Calculated properties

When Gd$_2$Be$_2$GeO$_7$ (P-42$_1$m, no. 113) is calculated with DFT (r2SCAN), the maximum spin moment within an atomic sphere is 6.87 μ_B, the average spin splitting within 1 eV below the valence band maximum is 0.009 eV, the avg. spin splitting (CBM to CBM + 1 eV) is 0.002 eV and the energy of the lowest competing magnetic order relative to the lowest altermagnetic order is 0.0 meV per magnetic atom.
We ran DFT (r2SCAN) on MgAlTiS$_4$ (magnesium aluminum titanium sulfide) (Imma, no. 74) and found that its maximum spin moment within an atomic sphere is 0.77 μ_B, its average spin splitting within 1 eV below the valence band maximum is 0.003 eV, its avg. spin splitting (CBM to CBM + 1 eV) is 0.063 eV and its energy of the lowest competing magnetic order relative to the lowest altermagnetic order is 1.4 meV per magnetic atom.
We ran DFT (r2SCAN) on Mn$_5$Si$_3$ (manganese silicide) (I4/mcm, no. 140) and found that its maximum spin moment within an atomic sphere is 3.12 μ_B and its energy of the lowest competing magnetic order relative to the lowest altermagnetic order is -65 meV per magnetic atom. Experimentally, Mn5Si3 (P63/mcm) has an ordered moment of 2.3 μB (for Mn, the largest of the sites' moments).
When NiMnSe4 (P2/m) is calculated with r²SCAN+rVV10, the maximum spin moment within an atomic sphere is 3.11 μ_B.
We ran DFT (r2SCAN) on Y$_2$Mn$_4$Al$_3$C$_3$ (yttrium manganese aluminum carbide) (C2/c, no. 15) and found that its maximum spin moment within an atomic sphere is 2.44 μ_B and its energy of the lowest competing magnetic order relative to the lowest altermagnetic order is -41 meV per magnetic atom.
We ran DFT (r2SCAN) on CoZn5 (P-62m) and found that its maximum spin moment within an atomic sphere is 1.30 μ_B.
When RbGdCdTe$_3$ (rubidium gadolinium cadmium telluride) (Cmcm, no. 63) is calculated with r²SCAN+rVV10, the maximum spin moment within an atomic sphere is 7.02 μ_B and the energy of the lowest competing magnetic order relative to the lowest altermagnetic order is -0.9 meV per magnetic atom.
We ran r²SCAN+U+rVV10 on K$_3$Mn$_2$GeCl$_9$ (P-3m1, no. 164) and found that its maximum spin moment within an atomic sphere is 4.43 μ_B.
When NH$_4$Fe(HAsO$_4$)$_2$ (P-1, no. 2) is calculated with r²SCAN+U, the maximum spin moment within an atomic sphere is 4.03 μ_B.
We ran DFT (r2SCAN) on Ti4TaMo (C2/m) and found that its maximum spin moment within an atomic sphere is 0.22 μ_B.
We ran r²SCAN+rVV10 on Fr$_2$KYbI$_6$ (francium potassium ytterbium iodide) (Fm-3m, no. 225) and found that its maximum spin moment within an atomic sphere is 0.70 μ_B.
We ran DFT (r2SCAN) on HfZrCo$_2$Zn intermetallic (Imm2, no. 44) and found that its maximum spin moment within an atomic sphere is 0.88 μ_B.
When Sr$_2$MnCu$_3$Ge$_4$ (strontium manganese copper germanide) (P-4m2, no. 115) is calculated with DFT (r2SCAN), the maximum spin moment within an atomic sphere is 3.68 μ_B.
When V$_4$Mn$_5$Zn intermetallic (P4/mmm, no. 123) is calculated with DFT (r2SCAN), the maximum spin moment within an atomic sphere is 3.31 μ_B.
We ran DFT (r2SCAN) on CaPdO(AsO$_4$) (P-1, no. 2) and found that its maximum spin moment within an atomic sphere is 0.66 μ_B.
We ran DFT (r2SCAN) on Gd2Co3Si5 (Ibam) and found that its maximum spin moment within an atomic sphere is 7.03 μ_B and its energy of the lowest competing magnetic order relative to the lowest altermagnetic order is -21 meV per magnetic atom.